r2SCAN predicts that NdCo₉Si₂ in I4₁/amd has an E_above_hull of 99 meV atom⁻¹, a Fermi-level density of states of 0.70 per eV per atom, a γ_band of 19.9 mJ/(mol K²), a density ρ of 8.10 g/cm³ and a M_tot (excl. 4f) of 12.82 μB per formula unit.
r2SCAN predicts that La₆Pt₁₃Ga₄ in Im3̄m has an E_above_hull of 6 meV atom⁻¹, an atomization energy per atom of 5.85 eV/atom, a Fermi-level density of states of 0.38 per eV per atom, a γ_band of 20.7 mJ/(mol K²), a density ρ of 13.12 g/cm³ and a heat of formation with spin-orbit effects included of -1.083 eV/atom.
r2SCAN predicts that Sr₄GeN₄ in C2/c has a phonon entropy at 50 K of 21.6 J/(mol K), a phonon entropy at 100 K of 72.9 J/(mol K), a phonon entropy at 200 K of 166.5 J/(mol K), a phonon entropy at 298 K of 237.6 J/(mol K), a phonon entropy at 600 K of 380.7 J/(mol K) and a phonon entropy at 1000 K of 492.3 J/(mol K).
r2SCAN predicts that YNiAl₅ in P4/mmm has an E_above_hull of 42 meV atom⁻¹, an atomization energy per atom of 4.30 eV/atom, a Fermi-level density of states of 0.29 per eV per atom, a γ_band of 4.76 mJ/(mol K²) and a density ρ of 3.91 g/cm³.
r2SCAN predicts that A15 Mo₃Al in Pm3̄n has a phonon entropy at 50 K of 3.6 J/(mol K), a phonon entropy at 100 K of 22.8 J/(mol K), a phonon entropy at 200 K of 66.4 J/(mol K), a phonon entropy at 298 K of 100.4 J/(mol K), a phonon entropy at 600 K of 166.0 J/(mol K) and a phonon entropy at 1000 K of 216.0 J/(mol K).
PBEsol gives Mg4CdTe5 in I-4m2 a min. optical phonon freq. at Γ (imag. as negative) of 34.21 cm⁻¹, a mean high-frequency relative permittivity of 6.111, a Grüneisen parameter at 300 K of 0.194, a constant-pressure heat capacity at 300 K of 236.6 J/(mol K), an entropy at 298.15 K of 413.6 J/(mol K) and an orientationally averaged refractive index in the long-wavelength limit of 2.472.
r2SCAN predicts that Sr₃PaPu₂N₆ in C2/m has an E_above_hull of 12 meV atom⁻¹, an atomization energy per atom of 5.35 eV/atom, a Fermi-level density of states of 0.42 per eV per atom, a γ_band of 11.9 mJ/(mol K²), a density ρ of 8.77 g/cm³ and a heat of formation with spin-orbit effects included of -1.461 eV/atom.
r2SCAN gives Ag4SeF2 in Fdd2 an E_above_hull of 16 meV atom⁻¹, an atomization energy per atom of 2.99 eV/atom, a Fermi-level density of states of 0.009 per eV per atom, a γ_band of 0.14 mJ/(mol K²) and a density ρ of 7.27 g/cm³.
r2SCAN predicts that Y₂CoIr₃P₄ in P4̄m2 has an E_above_hull of 75 meV atom⁻¹, an atomization energy per atom of 5.84 eV/atom, a Fermi-level density of states of 0.41 per eV per atom, a γ_band of 9.7 mJ/(mol K²), a density ρ of 9.85 g/cm³ and a heat of formation with spin-orbit effects included of -1.043 eV/atom.
r2SCAN+rVV10 gives amorphous As16Ge14Se70 (remark: a learned potential made the glass) a vibrational entropy at 300 K of 4.99 k_B per atom and a zero-point energy per atom of 27.0 meV atom⁻¹.
As measured, HoMnO3 (P63cm) has a heat capacity of 105.7 J/(mol K) (298 K, one fit to own DSC data). r2SCAN+U gives orthorhombic HoMnO₃ a C_V at 50 K of 14.5 J/(mol K), a C_V at 100 K of 39.0 J/(mol K), a C_V at 200 K of 78.0 J/(mol K), a C_V at 298 K of 98.0 J/(mol K), a C_V at 600 K of 117.0 J/(mol K) and a C_V at 1000 K of 121.5 J/(mol K).
r2SCAN+U predicts that CdCrF₆ in R3̄ has a phonon entropy at 50 K of 24.8 J/(mol K), a phonon entropy at 100 K of 66.4 J/(mol K), a phonon entropy at 200 K of 144.0 J/(mol K), a phonon entropy at 298 K of 205.6 J/(mol K), a phonon entropy at 600 K of 331.2 J/(mol K) and a phonon entropy at 1000 K of 429.6 J/(mol K).
r2SCAN+rVV10 predicts that a-(SiO₂)₀.₉₂(GeO₂)₀.₀₈ (remark: a learned potential made the glass; the cells have voids) has a vibrational entropy at 300 K of 1.70 k_B per atom and a zero-point energy per atom of 103 meV atom⁻¹.
r2SCAN gives Hg₃(AsO₄)Br in P2₁3 a phonon entropy at 50 K of 70.2 J/(mol K), a phonon entropy at 100 K of 139.5 J/(mol K), a phonon entropy at 200 K of 240.3 J/(mol K), a phonon entropy at 298 K of 311.4 J/(mol K), a phonon entropy at 600 K of 452.7 J/(mol K) and a phonon entropy at 1000 K of 563.4 J/(mol K).
r2SCAN predicts that BaCo2Ga5 in Immm has an E_above_hull of 74 meV atom⁻¹, an atomization energy per atom of 3.50 eV/atom, a Fermi-level density of states of 0.48 per eV per atom, a γ_band of 9.04 mJ/(mol K²) and a density ρ of 6.73 g/cm³.
r2SCAN predicts that TiCr₅Ga₂ in P4̄m2 has a C_V at 50 K of 35.2 J/(mol K), a C_V at 100 K of 112.0 J/(mol K), a C_V at 200 K of 169.6 J/(mol K), a C_V at 298 K of 185.6 J/(mol K), a C_V at 600 K of 196.0 J/(mol K) and a C_V at 1000 K of 198.4 J/(mol K).
PBEsol+DMFT predicts that NbSi in Cmcm has a Sommerfeld parameter γ of 2.968 mJ/(mol K²).
PBEsol+DMFT gives MnRu₂Co in I4/mmm (at the lattice parameters of MnFe₂Co) a Sommerfeld parameter γ of 19.792 mJ/(mol K²).
r2SCAN gives TiRhCu in I4mm an E_above_hull of 31 meV atom⁻¹, an atomization energy per atom of 5.19 eV/atom, a Fermi-level density of states of 0.35 per eV per atom, a γ_band of 2.49 mJ/(mol K²) and a density ρ of 8.63 g/cm³.
r2SCAN predicts that BaCa₂As₂ in P3̄m1 has a min. optical phonon freq. at Γ (imag. as negative) of 76.37 cm⁻¹, a mean coefficient of linear thermal expansion at T = 300 K of 12.46 10⁻⁶/K, a linear thermal expansion coefficient perpendicular to the c axis at 300 K of 11.13 10⁻⁶/K, an α_c at 300 K of 15.10 10⁻⁶/K, a Grüneisen parameter at 300 K of 1.190 and a constant-pressure heat capacity at 300 K of 121.40 J/(mol K).
r2SCAN predicts that Sc₂Ni₃Ge in P6₃/mmc has an E_above_hull of 9 meV atom⁻¹, an atomization energy per atom of 4.98 eV/atom, a Fermi-level density of states of 0.46 per eV per atom, a γ_band of 6.54 mJ/(mol K²) and a density ρ of 6.68 g/cm³.
r2SCAN predicts that Nb₂VIr₉ in P4/mmm has an E_above_hull of 20 meV atom⁻¹, an atomization energy per atom of 7.43 eV/atom, a Fermi-level density of states of 0.34 per eV per atom, a γ_band of 9.7 mJ/(mol K²), a density ρ of 18.78 g/cm³ and a heat of formation with spin-orbit effects included of -0.619 eV/atom.
r2SCAN+rVV10 gives Bi0.61Al0.32Ta0.07O1.57 glass (remark: a learned potential made the glass) a vibrational entropy at 300 K of 2.89 k_B per atom and a zero-point energy per atom of 63.5 meV atom⁻¹.
r2SCAN predicts that CdBeS2 in I-42d has a phonon entropy at 50 K of 11.6 J/(mol K), a phonon entropy at 100 K of 32.0 J/(mol K), a phonon entropy at 200 K of 70.8 J/(mol K), a phonon entropy at 298 K of 101.6 J/(mol K), a phonon entropy at 600 K of 164.8 J/(mol K) and a phonon entropy at 1000 K of 214.4 J/(mol K).
r2SCAN+rVV10, harmonic predicts that Ag₂CdSiTe₄ in I4̄2m has a first phonon band gap edge ratio from r2SCAN (upper/lower, 1 when there is no gap) of 2.05, a zero-point energy E_ZP from r2SCAN phonons of 23.2 meV atom⁻¹ and a S_vib(298 K, r2SCAN) of 361.6 J/(mol K).
r2SCAN+rVV10 predicts that Cs₂BeCrS₄ in Fddd has a C_V at 50 K of 71.2 J/(mol K), a C_V at 100 K of 114.4 J/(mol K), a C_V at 200 K of 157.6 J/(mol K), a C_V at 298 K of 176.0 J/(mol K), a C_V at 600 K of 192.8 J/(mol K) and a C_V at 1000 K of 196.8 J/(mol K).
r2SCAN+rVV10 predicts that LaAu3Te3 in R-3 has an E_above_hull of 146 meV atom⁻¹, an atomization energy per atom of 3.89 eV/atom, a Fermi-level density of states of 0.02 per eV per atom, a γ_band of 0.35 mJ/(mol K²), a density ρ of 9.19 g/cm³ and a heat of formation with spin-orbit effects included of -0.563 eV/atom.
PBEsol+DMFT gives TiAg₃ in P6₃/mmc a Sommerfeld parameter γ of 19.732 mJ/(mol K²).
r2SCAN gives Zr₄C₂SbTe in P6̄m2 an E_above_hull of 12 meV atom⁻¹, an atomization energy per atom of 6.32 eV/atom, a Fermi-level density of states of 0.38 per eV per atom, a γ_band of 7.20 mJ/(mol K²), a density ρ of 7.30 g/cm³ and a heat of formation with spin-orbit effects included of -0.970 eV/atom.
r2SCAN gives Y5RuAg2 in Pbam an E_above_hull of 31 meV atom⁻¹, an atomization energy per atom of 4.36 eV/atom, a Fermi-level density of states of 0.81 per eV per atom, a γ_band of 15.28 mJ/(mol K²) and a density ρ of 6.18 g/cm³.
r2SCAN gives TiTe₂ in Fd3̄m a min. optical phonon freq. at Γ (imag. as negative) of 72.50 cm⁻¹, a mean coefficient of linear thermal expansion at T = 300 K of 15.08 10⁻⁶/K, a Grüneisen parameter at 300 K of 1.128, a constant-pressure heat capacity at 300 K of 73.95 J/(mol K) and an entropy at 298.15 K of 122.22 J/(mol K).
r2SCAN gives Y₄GeP₃ in Pm3̄m an E_above_hull of 77 meV atom⁻¹, an atomization energy per atom of 5.39 eV/atom, a Fermi-level density of states of 0.27 per eV per atom, a γ_band of 5.20 mJ/(mol K²) and a density ρ of 4.61 g/cm³.